Computed values

Within r²SCAN, the Ir-Ag compound IrAg (space group No. 10) (nonmagnetic calculation) is found to have an enthalpy of formation of 0.1 eV/atom.

Within r²SCAN, the strontium indium oxide Sr₃In₂O₆ (space group No. 26) is found to have an enthalpy of formation of -2.4 eV/atom.

the thallium bismuth sulfide TlBiS₂ (space group No. 160) was studied in TM, where its enthalpy of formation equals -0.5 eV/atom.

Within r²SCAN+rVV10, Cd₂Te₃I₂Br₂ (space group No. 164) is found to have an enthalpy of formation of -0.5 eV/atom.

the zinc gallium indium oxide Zn₂Ga₃InO₈ (space group No. 166) was studied in DFT-LDA (remark: doubtful: it includes the strain energy of another functional's geometry), where its enthalpy of formation equals -2.0 eV/atom.

the strontium bismuth vanadium oxide Sr₂Bi₃V₃O₁₄ (space group No. 2) was studied in r²SCAN, where its enthalpy of formation equals -2.4 eV/atom.

Within HSE, Zn₂SiO₄ (space group No. 148) is found to have an enthalpy of formation of -2.2 eV/atom. In experiments on Zn2SiO4 (R-3), the formation enthalpy is -1584 kJ/mol, or -2.345 eV/atom (willemite, 298 K).

Ag5NiSn2 (space group R3m) was studied in RPA@r²SCAN (remark: doubtful: it includes the strain energy of another functional's geometry), where its enthalpy of formation equals 0.0 eV/atom.

cubic KNbO₃ was studied in GGA-PBEsol, where its enthalpy of formation equals -2.6 eV/atom. Experiment gives KNbO3 (orthorhombic perovskite, Amm2) a formation enthalpy of -1336 kJ/mol (powder, 298 K, oxide melt solution calorimetry with thermochemical cycle).

Ni3SnO5 (space group C2/c) was studied in r²SCAN+U+rVV10, where its enthalpy of formation equals -1.4 eV/atom.

Within r²SCAN+SOC, the Ti-Hf-Zn compound Ti₃HfZn₄ (space group No. 123) is found to have an enthalpy of formation of -0.2 eV/atom.

Within DFT-LDA, CsTlTcFCl5 (space group P42mc) (remark: doubtful: it includes the strain energy of another functional's geometry) is found to have an enthalpy of formation of -1.5 eV/atom.

the cesium promethium chromium oxide CsPmCr₂O₈ (space group No. 164) was studied in r²SCAN, where its enthalpy of formation equals -2.4 eV/atom.

CaMgSbH (space group No. 187) was studied in PET-MAD-S 1.6 (machine-learned potential), where its enthalpy of formation equals -0.7 eV/atom.

Within r²SCAN+rVV10, Be₄Te₃Se (space group No. 215) is found to have an enthalpy of formation of -0.6 eV/atom.

the Ti-V-Al compound TiVAl₆ (space group No. 123) was studied in r²SCAN, where its enthalpy of formation equals -0.4 eV/atom.

C₁₄H₁₈Br₂N₂Pd (space group No. 2) was studied in r²SCAN+rVV10, where its enthalpy of formation equals -0.1 eV/atom.

Within r²SCAN, Ca3Co4Ge4 (space group I-43m) is found to have an enthalpy of formation of -0.4 eV/atom.

strontianite (SrCO₃) (space group No. 62) was studied in PET-OMat (a learned potential that was trained on PBE), at its own relaxed structure and not DFT's, where its enthalpy of formation equals -2.3 eV/atom. In experiments on SrCO3 (Pnma), the formation enthalpy is -1218 kJ/mol (strontianite, 298 K).

Cu₂BeSiTe₄ (space group No. 121) was studied in r²SCAN, where its enthalpy of formation equals -0.2 eV/atom.

Within r²SCAN, Pb2PaZrO8 (space group Cmmm) is found to have an enthalpy of formation of -2.4 eV/atom.

Within TPSS, the ruthenium iridium oxide RuIrO₄ (space group No. 65) (remark: doubtful: it includes the strain energy of another functional's geometry) is found to have an enthalpy of formation of -0.9 eV/atom.

Nb3VAu4Al4 (space group C2/m) was studied in r²SCAN, where its enthalpy of formation equals -0.3 eV/atom.

Within DFT-LDA, Au₃PSe₄ (space group No. 121) is found to have an enthalpy of formation of 0.1 eV/atom.

Within r²SCAN, the Ti-Mn-Rh-Zn compound TiMnRh₄Zn₂ (space group No. 123) is found to have an enthalpy of formation of -0.7 eV/atom.

Within r²SCAN+U, the rubidium iron oxide Rb₃FeO₃ (space group No. 12) is found to have an enthalpy of formation of -1.6 eV/atom.

the manganese nitride Mn₂N (space group No. 58) was studied in MS0, where its enthalpy of formation equals -0.3 eV/atom.

Within GGA-PBEsol, the barium gold zinc silicide BaAuZn₂Si (space group No. 107) is found to have an enthalpy of formation of -0.4 eV/atom.

Within r²SCAN, wurtz-stannite Cu₂HgSiSe₄ is found to have an enthalpy of formation of -0.4 eV/atom.

Within HSE, the Zr-Co-In compound Zr₃Co₂In₃ (space group No. 189) is found to have an enthalpy of formation of -0.3 eV/atom.

the barium calcium hafnium oxide Ba₃CaHf₂O₈ (space group No. 164) was studied in TPSS (remark: doubtful: it includes the strain energy of another functional's geometry), where its enthalpy of formation equals -3.1 eV/atom.

Within r²SCAN, La₂Gd₂Si₂O₇S₃ (space group No. 141) is found to have an enthalpy of formation of -3.2 eV/atom.